At the r²SCAN level, Ag₂Pd₄Ni (#65) shows a field gradient Vzz (Ni) of 3.30 ×10²¹ V/m², a field gradient's asymmetry (Ni) of 0.00, a quadrupole coupling size (Ni) of 12.9 MHz, a highest NQR line (Ni) of 6.46 MHz, a field gradient Vzz (Ag) of 1.01 ×10²¹ V/m² and a field gradient's asymmetry (Ag) of 0.70.

According to r²SCAN, BiTa3O9 (P21/m) has a field gradient Vzz (Bi) of 15.0 ×10²¹ V/m², a field gradient's asymmetry (Bi) of 0.24, a quadrupole coupling size (Bi) of 153 MHz and a highest NQR line (Bi) of 25.4 MHz.

At the r²SCAN level, Y12MgFe6 (Im-3) shows a field gradient Vzz (Y) of -5.61 ×10²¹ V/m², a field gradient's asymmetry (Y) of 0.07, a field gradient Vzz (Mg) of 0.00 ×10²¹ V/m², a field gradient Vzz (Fe) of -4.72 ×10²¹ V/m² and a field gradient's asymmetry (Fe) of 0.46.

At the r²SCAN level, strontium stannate (SrSnO₃) (#12) shows a field gradient Vzz (Sr) of 11.2 ×10²¹ V/m², a field gradient's asymmetry (Sr) of 0.58, a quadrupole coupling size (Sr) of 82.9 MHz, a highest NQR line (Sr) of 13.4 MHz, a field gradient Vzz (Sn) of -11.3 ×10²¹ V/m² and a field gradient's asymmetry (Sn) of 0.34. In the lab, SrSnO3 (Pnma) shows a field gradient asymmetry of 0.73 (for Sr, by nuclear magnetic resonance) and a quadrupole coupling of 31.6 MHz (for Sr, for ⁸⁷Sr, by nuclear magnetic resonance).

At the r²SCAN+U level, HgCoC₂O₆ (#148) shows a field gradient Vzz (Co) of 10.2 ×10²¹ V/m², a field gradient's asymmetry (Co) of 0.01, a quadrupole coupling size (Co) of 104 MHz, a highest NQR line (Co) of 22.2 MHz and a field gradient's asymmetry (C) of 0.00.

At the r²SCAN level, Zn₁₀Au₂Ca (#69) shows a field gradient Vzz (Ca) of -1.00 ×10²¹ V/m², a field gradient's asymmetry (Ca) of 0.33, a quadrupole coupling size (Ca) of 0.989 MHz and a highest NQR line (Ca) of 0.210 MHz.

At the r²SCAN level, Zn3B7O13F (R3c) shows a field gradient Vzz (Zn) of 7.46 ×10²¹ V/m², a field gradient's asymmetry (Zn) of 0.45, a quadrupole coupling size (Zn) of 22.0 MHz, a highest NQR line (Zn) of 6.36 MHz, a field gradient Vzz (F) of -6.77 ×10²¹ V/m² and a field gradient's asymmetry (F) of 0.00.

At the r²SCAN level, SnNa₂Si₂O₇ (#2) shows a field gradient Vzz (Sn) of -2.17 ×10²¹ V/m² and a field gradient's asymmetry (Sn) of 0.53.